Bromine has an electron affinity of 325 kJ/mol. What is the electron affinity of krypton? It is zero or negative, since the atom doesn't bind an extra electron. Rubidium has an electron affinity of 47 kJ/mol. Strontium's electron affinity is 5.0 kJ/mol.